Simulation summary

compound & space group & case & functional & remark & result & observed \\
\hline
Ta3Ru2Ga & P4/mmm & - & DFT (PBEsol) & - & volume 15.9 Å³/atom & - \\
CuFe2CrS5 & P21/c & - & r2SCAN meta-GGA & - & volume 18.9 Å³/atom & - \\
L12 PtCu$_{3}$ & - & under uniaxial strain of +2.4% in the [001] direction, other dimensions fixed & r2SCAN meta-GGA & - & density of states within about 0.2 eV of the Fermi level 0.401 states/eV per atom; mean Fermi velocity 5.663 10⁵ m/s; Drude plasma energy (mean over directions) 6.720 eV; Drude plasma energy (in the basal plane) 6.749 eV; Drude plasma energy (along c) 6.662 eV; resistivity times mean free path, ρλ (mean over directions) 8.999 10⁻¹⁶ Ω m² & - \\
Cu2PtCl4F2 & #12 & - & r²SCAN+rVV10 & - & largest atomic moment 0.67 μB; magnetisation 0.00 T; lead of parallel spins over the best other order -14 meV per magnetic atom & - \\
VSbO4 & P-421m & - & r2SCAN meta-GGA & - & density 5.96 g/cm³; cohesive energy 5.17 eV/atom & VSbO4 (P42/mnm): density 5980 kg/m³ \\
cadmium cyanamide (CdCN$_{2}$) & #166 & - & r2SCAN meta-GGA & - & hole mass in the heaviest direction 1.176 mₑ; holes' distance to the next band at their edge 2.63 eV & - \\
ordered Zn$_{0.75}$Cd$_{0.25}$O & #221 & - & DFT (PBEsol) & - & volume 10.7 Å³/atom & - \\
LiSr2PdH6 & P4/mmm & - & r2SCAN meta-GGA & - & density 4.39 g/cm³; energy above competing phases 8 meV/atom; cohesive energy 2.91 eV/atom; states at Fermi level 0.05 per eV per atom & - \\
Cs2ThI6 & Fm-3m & - & r²SCAN+rVV10 & - & highest vibration at Γ, without the longitudinal shift 153 cm⁻¹; strongest Raman line between 120 and 400 cm⁻¹ 142 cm⁻¹; scattering efficiency of the strongest Raman line between 120 and 400 cm⁻¹ 461.7 10⁻⁹ per cm and steradian; scattering efficiency of all the Raman lines between 120 and 400 cm⁻¹, longitudinal ones aside 461.7 10⁻⁹ per cm and steradian; share of the strongest Raman line between 120 and 400 cm⁻¹ in the spectrum's area 30 % & - \\
TiMn$_{2}$Rh$_{4}$Sb$_{3}$ & #44 & - & r²SCAN+rVV10 & - & net moment 0.91 μB/atom & - \\
HfTaNb2N4 & P4mm & - & r2SCAN meta-GGA & - & energy of formation -1.29 eV/atom & - \\
NiCo(TeO3)2 & P3 & - & r²SCAN+U & - & largest atomic moment 2.60 μB; magnetisation 0.00 T; lead of parallel spins over the best other order -1 meV per magnetic atom & - \\
ordered Mg$_{0.5}$Zn$_{0.5}$O & #187 & [1$\bar{1}$00] axis strained uniaxially by -2% & HSE06@PBE & - & theoretical smallest direct gap 3.808 eV & Mg0.5Zn0.5O (alloy, P63mc): band gap 4.5 eV (film) \\
BiInSe$_{3}$ & #160 & two-dimensional (2D) nanosheet, 1 monolayer & PET-MAD-S 1.6+D3(BJ) (machine-learned potential) & - & cleavage energy 0.38 J/m2 & - \\
TiMoN$_{2}$ (10$\bar{1}$1) & #166 & - & r²SCAN+rVV10 & perhaps lowered by a distortion & surface energy 1.85 J/m2 & - \\
K$_{2}$NaInH$_{6}$ & #225 & - & r²SCANh & - & theoretical least direct gap 2.73 eV; density 2.50 g/cm³; energy above competing phases 17 meV/atom & - \\
Hf$_{3}$Ni$_{2}$IrAl$_{3}$ & #189 & - & r2SCAN meta-GGA & - & density 10.61 g/cm³; energy above competing phases 23 meV/atom; cohesive energy 5.89 eV/atom; states at Fermi level 0.52 per eV per atom & - \\
KScBr4 & P-1 & - & r2SCAN meta-GGA & - & density 3.36 g/cm³; energy above competing phases 5 meV/atom; cohesive energy 3.68 eV/atom & - \\
L12 HfIr$_{3}$ & - & - & DFT (PBEsol) & - & lowest optical phonon at the zone centre (negative if imaginary) 134.6 cm⁻¹; electrons' mean free path at 300 K 9.531 nm & - \\
ordered Sc$_{0.5}$Al$_{0.5}$N & #156 & (0001) biaxial strain, ε = -1.2% & HSE06 hybrid DFT & - & theoretical smallest direct gap 4.420 eV & - \\
InGe$_{2}$Se$_{2}$Br$_{3}$ & #160 & - & r²SCAN+rVV10 & - & density 5.04 g/cm³; energy above competing phases 92 meV/atom; cohesive energy 3.11 eV/atom & - \\
rock-salt strontium selenide & - & +2.25% [001]/[110] shear strain & HSE06@PBE & - & theoretical smallest direct gap 3.666 eV & unstrained SrSe (NaCl type, Fm-3m): smallest direct gap 4.47 eV (single crystal, 2 K, direct gap at X point) \\
1T-VS2 & P-3m1 & - & r2SCAN meta-GGA & the magnetic order is undecided & largest atomic moment 1.06 μB; magnetisation 0.21 T; size of the spin polarisation at Fermi level 84 %; lead of parallel spins over the best other order 2 meV per magnetic atom & - \\
LuBiSe3 & Cmc21 & - & r²SCAN+rVV10 & - & volume 27.8 Å³/atom & - \\